In experiments on Li4PbO4 (Cmcm), the volume is 10.99 Å³/atom (diffraction). r²SCAN gives Li4PbO4 (C2/c) an atomic volume of 10.3 Å³ per atom.